We ran r²SCAN on Sr₃SeO₆ (P2₁/c, no. 14) (evaluated at temperature T = 300 K) and found that its phonon frequency below which 50% of the heat is carried for a grain size of 100 nm is 66 cm⁻¹ and its phonon frequency below which 90% of the heat is carried for a grain size of 100 nm is 229 cm⁻¹.
When K₂PbCu(NO₂)₆ (potassium lead copper hexanitrite) (Fmmm, no. 69) is calculated with HSE06, the calculated minimum direct energy gap is 2.30 eV and the calculated SOC-corrected band gap is 2.13 eV.
We ran r2SCAN+rVV10 on BiPt₂La₄ (I4̄2d, no. 122) and found that its intermediate principal plasma energy normalized to the largest is 1, its solar absorptance of a flat surface is 52 %, its T_vis (daylight, 200 nm thick film) is 0.00 %, its plasmonic figure of merit −ε′/ε″ at 555 nm is 0.00, its reflectance at 555 nm is 42 % and its reflectivity difference ΔR between polarisations at λ = 555 nm is 9 points.
We ran r2SCAN+rVV10 on NaPaPuS4 (Imma) and found that its 3p-projected electron count per S site in the occupied bands is 4.6 and its occupied S 3p band center relative to the valence band maximum is -3.56 eV.
We ran WC on Ge₅Si₄C (Imm2, no. 44) and found that its electronic density of states near the Fermi level (within about 0.2 eV) is 0.096 states/eV per atom.
In experiments on Sb2Te3 (R-3m), the volume is 31.24 Å³/atom (diffraction). We ran vdW-DF-cx on tellurantimony (diantimony tritelluride) and found that its volume per atom is 31.9 Å^3/atom.
We ran r²SCAN on Zn₉Au₆Ca₂ (P6/mmm, no. 191) and found that its interband part of Im ε(ω) at a photon energy of 0.5 eV is 97, its interband part of Im ε(ω) at a photon energy of 0.75 eV is 41, its interband part of Im ε(ω) at a photon energy of 1 eV is 25, its interband part of Im ε(ω) at a photon energy of 1.25 eV is 16, its interband part of Im ε(ω) at a photon energy of 1.5 eV is 16 and its interband part of Im ε(ω) at a photon energy of 2 eV is 9.9.
When Dy2Pt7In16 (Cmmm) is calculated with r²SCAN, the orbital-resolved DOS at EF for Dy 5d (eV⁻¹ per Dy atom) is 0.72, the orbital-resolved DOS at EF for Pt 5d (eV⁻¹ per Pt atom) is 0.21, the orbital-resolved DOS at EF for In 5s (eV⁻¹ per In atom) is 0.060 and the orbital-resolved DOS at EF for In 5p (eV⁻¹ per In atom) is 0.34.
Measurements on Mg0.25Zn0.75Te (alloy, F-43m) find a band gap of 2.4 eV (UV-vis-NIR transmittance). We ran DD-RSH-CAM with spin-orbit coupling on ordered Mg₀.₂₅Zn₀.₇₅Te (I4̄2m, no. 121) and found that its calculated E_gap is 2.61 eV.
When Mn₂NiO₆ (P3̄1m, no. 162) is calculated with r2SCAN+U, the colour parameter L* is 53, the color coordinate a* is -5, the CIE b* is -7 and the CIELAB chroma C* is 9.
When Cu(111) (Fm3̄m)/BaO₂H₂(001) (P2₁/c) is calculated with r2SCAN+rVV10, the shortest interatomic distance across the interface is 2.03 Å and the dipole-induced potential shift at the interface is 2.30 eV.
We ran r2SCAN with spin–orbit coupling on holes in AlSr₂BaO₄F (I4/mcm, no. 140) and found that its thermoelectric power (TEP) at 300 K with doping of 1e+18 per cubic centimetre is 673 μV K⁻¹, its thermoelectric power (TEP) at 300 K with doping of 1e+19 per cubic centimetre is 475 μV K⁻¹, its thermoelectric power (TEP) at 300 K with doping of 1e+20 per cubic centimetre is 280 μV K⁻¹ and its thermoelectric power (TEP) at 300 K with doping of 1e+21 per cubic centimetre is 112 μV K⁻¹.
We ran r2SCAN+rVV10 on NaH₃SSe (C2/m, no. 12) and found that its zz component of the Na electric-field-gradient tensor in its principal axis system is -0.096 ×10²¹ V/m², its asymmetry parameter of the electric field gradient at Na is 0.44, its absolute value of the nuclear quadrupole coupling constant of sodium is 0.241 MHz, its maximum sodium nuclear quadrupole resonance (NQR) frequency is 0.124 MHz, its zz component of the Se electric-field-gradient tensor in its principal axis system is 41.3 ×10²¹ V/m² and its asymmetry parameter of the electric field gradient at Se is 0.08.
When ordered In₁.₂₅Ga₀.₂₅Al₀.₅O₃ (P1, no. 1) ((100) biaxial strain, ε∥ = +3%, ε⊥ = 0) is calculated with DD-r2SCANH, the calculated E_gap is 3.98 eV.
We ran r2SCAN+SOC on a neutral Nb vacancy (site 2 of 6) in Nb14RuPt (Cmmm) (32-atom cell, from the pure elements) and found that its defect formation enthalpy ΔHf is 3.13 eV.
We ran Boltzmann equation in r2SCAN on RhSc₃O (Cmcm, no. 63) (remark: without scattering by electrons; metallic, and in good metals electrons carry most of the heat; the lattice part leaves out scattering by electrons, so may be too high) and found that its ratio of largest to smallest principal lattice thermal conductivity at 300 K from the phonon Boltzmann equation at the r²SCAN level is 1.97, its r2SCAN BTE phonon thermal conductivity κph in the direction of poorest heat conduction at 300 K is 2.90 W m⁻¹ K⁻¹ and its κl,avg at T = 300 K (r²SCAN) is 4.2 W m⁻¹ K⁻¹.
When TaNb14W (Cmmm) is calculated with r²SCAN, the 5d-projected electron count per Ta site in the occupied bands is 3.9, the barycentre of the filled part of the Ta 5d band referenced to the Fermi energy is -1.72 eV, the 4d-projected electron count per Nb site in the occupied bands is 4.2, the barycentre of the filled part of the Nb 4d band referenced to the Fermi energy is -1.68 eV, the 5d-projected electron count per W site in the occupied bands is 4.9 and the barycentre of the filled part of the W 5d band referenced to the Fermi energy is -1.88 eV.
When CuTi₃Sn₂P₆O₂₄ (P1, no. 1) is calculated with r2SCAN+U, the hole effective mass at 7° from the b axis is 22 m_0 and the effective mass of holes at an angle of 7° to [101̄] is 36 m_0.
When MgGa2As2 (P2/m) is calculated with r²SCAN, the distance between nearest gallium atoms is 2.40 Å, the NN Ga–As separation is 2.49 Å and the NN Mg–As separation is 2.79 Å.
We ran r²SCAN on CoHf (Immm, no. 71) and found that its largest sphere-integrated spin magnetisation is 1.11 Bohr magnetons.
When Al₂BiS₄ (P4/nnc, no. 126) is calculated with r²SCAN, the shear modulus of elasticity is 21.1 GPa, the modulus of elasticity is 49.5 GPa, the Poisson's coefficient ν is 0.17, the density is 3.75 g/cm3, the B is 23.6 GPa and the elastic anisotropy (universal index) is 1.1.
When Ga₂SrSb₂ (R3̄m, no. 166) is calculated with r2SCAN+rVV10, the absolute value of the nuclear quadrupole coupling constant of gallium is 23.3 MHz, the maximum gallium nuclear quadrupole resonance (NQR) frequency is 11.6 MHz, the zz component of the Sb electric-field-gradient tensor in its principal axis system is -13.7 ×10²¹ V/m², the asymmetry parameter of the electric field gradient at Sb is 0.00, the absolute value of the nuclear quadrupole coupling constant of antimony is 179 MHz and the maximum antimony nuclear quadrupole resonance (NQR) frequency is 53.8 MHz.
When HfRa₂S₄ (I4/mmm, no. 139) is calculated with r2SCAN+rVV10, the effective mass of holes in the a–b plane is 2.6 m_0 and the mh* along c is 0.69 m_0.
We ran r²SCAN on LaInO₃ (lanthanum indium oxide) (P2₁/m, no. 11) and found that its 1D u_rms(La) at 298 K is 0.076 Å, its 1D u_rms(In) at 298 K is 0.075 Å and its 1D u_rms(O) at 298 K is 0.093 Å.
When Cu3PSe4 (Pmn21) is calculated with r²SCAN, the C11 is 111 GPa, the C12 is 55.0 GPa, the C13 is 40.2 GPa, the C22 is 114 GPa, the C23 is 42.7 GPa and the C33 is 146 GPa.
When Cr₄NbZr (F4̄3m, no. 216) is calculated with r²SCAN, the reflectivity (450 nm) is 61 %, the reflectivity (550 nm) is 68 %, the reflectivity (633 nm) is 66 % and the reflectivity (650 nm) is 66 %.
When Mn₆WTi₅ (Cmmm, no. 65) is calculated with r²SCAN, the 3d-projected electron count per Ti site in the occupied bands is 3.0, the barycentre of the filled part of the Ti 3d band referenced to the Fermi energy is -1.79 eV, the 5d-projected electron count per W site in the occupied bands is 5.0, the barycentre of the filled part of the W 5d band referenced to the Fermi energy is -2.93 eV, the 3d-projected electron count per Mn site in the occupied bands is 6.0 and the barycentre of the filled part of the Mn 3d band referenced to the Fermi energy is -1.72 eV.
We ran r2SCAN+rVV10 on the (10-1) surface of Gd(NO3)(OH)2 (P21) (ending in half a plane of O over N (out of NO), O (out of GdO), O, Gd (out of GdO), O (out of NO), H, H, half a plane of O and 2 O, from the bulk band edges) and found that its E_vac − E_VBM is 8.48 eV.
When Mo vacancy in MoSeS (P-3m1) is calculated with r2SCAN+rVV10 with HSE06 band edges (remark: further charges may be stable), the (3−/2−) CTL above the VBM is 1.16 eV and the (3−/2−) CTL below the CBM is 0.13 eV.
We ran r²SCAN on Pd₇ZrGe₂ (I4/mmm, no. 139) and found that its plasma energy is 4.07 eV, its Fermi-surface rms average of vF is 6.78 ×10⁵ m/s, its figure of merit ρ0λ is 21.0 ×10⁻¹⁶ Ω m², its ωp,min is 3.29 eV, its largest principal plasma frequency is 4.41 eV and its resistivity × MFP along the best axis is 17.7 ×10⁻¹⁶ Ω m².
When Cs2TeBr6 (Fm-3m) is measured, the optical gap is 1.9 eV (powder, absorption edge). When vacancy-ordered double perovskite Cs2TeBr6 (Fm-3m) is calculated with r²SCAN, the r2SCAN Eg w/o SOC is 2.12 eV.
When CsK2TiF6 (P21/c) is calculated with r2SCAN+U, the net spin moment is 0.10 μB/atom.